Calculated properties

As measured, RuAl (Pm-3m) has a bulk modulus of 208 GPa (polycrystal, experimental column of Table 8). At the LDA level, CsCl-type RuAl shows a bulk modulus of 234 GPa. At the r2SCAN level, LiPd$_{2}$Pb in Fm-3m shows a density of 10.66 g/cm³, an energy above competing phases of 7 meV/atom, a cohesive energy of 3.58 eV/atom and a states at Fermi level of 0.40 per eV per atom. At the HSE06 level, MgAl2Se4 in R-3m shows a computed least direct gap of 2.09 eV. At the PBEsol level, fluorite-type SnO$_{2}$ shows a lowest optical phonon at the zone centre (negative if imaginary) of 311.4 cm⁻¹. At the r2SCAN+rVV10 level, MgIn$_{2}$Te$_{4}$ in P-42m shows a formation energy of -0.60 eV/atom. According to r2SCAN, CsTa(BO3)2 in R-3m has a computed band gap of 3.40 eV. At the PBEsol level, N substituting for O (3-fold site) in MgTiO3 in C2/m (1 in 18) shows a substitution energy of 5.50 eV. At the r2SCAN level, KGaGeAs$_{2}$ in P6$_{3}$mc shows a density of 4.34 g/cm³ and a cohesive energy of 3.10 eV/atom. According to r2SCAN, NaGe$_{2}$N$_{3}$ in Imm2 has a formation energy of -0.27 eV/atom. According to r2SCAN+rVV10, BaMg2Br6 in P-31m has a density of 3.87 g/cm³, an energy above competing phases of 56 meV/atom and a cohesive energy of 3.56 eV/atom. According to r2SCAN+D4, TeClF5 in P21 has a magnetic moment of 0.00 μB/atom. According to HSE06, alpha-SrCN$_{2}$ in Pnma has a computed band gap of 4.90 eV. According to r2SCAN+rVV10, BaCaPCl in R3m has a magnetic moment of 0.00 μB/atom. At the r2SCAN level, sulvanite-type Cu$_{3}$VTe$_{4}$ (remark: without LO-TO splitting) shows a highest zone-center phonon of 293 cm-1. According to r2SCAN, TiMnB$_{4}$ in P6/mmm (remark: the magnetic order is undecided) has a largest atomic moment of 3.19 μB, a magnetisation of 0.65 T, a size of the spin polarisation at Fermi level of 35 % and a lead of parallel spins over the best other order of 0.5 meV per magnetic atom. At the PBE level, Cs$_{4}$HfZrI$_{7}$Br$_{5}$ in P1 (remark: doubtful) shows a hole mass (harmonic mean over directions) of 0.765 m_e.